DFT results

Compound, Symmetry, Case, Functional, Volume [Å³ per atom], measured
ZnGeN2, R-3m, -, PBEsol+D3, 9, ZnGeN2 (Pna21): volume = 11.40 Å³/atom (diffraction)
AlB2-type NbB2, P6/mmm, at 4 GPa, LDA, 9, -
PdLa, Cmcm, -, PBE, 26, -
ordered Mg0.5Zn0.5Te, P-4m2, -4.5% biaxial strain in the (001) plane, PBEsol, 29, -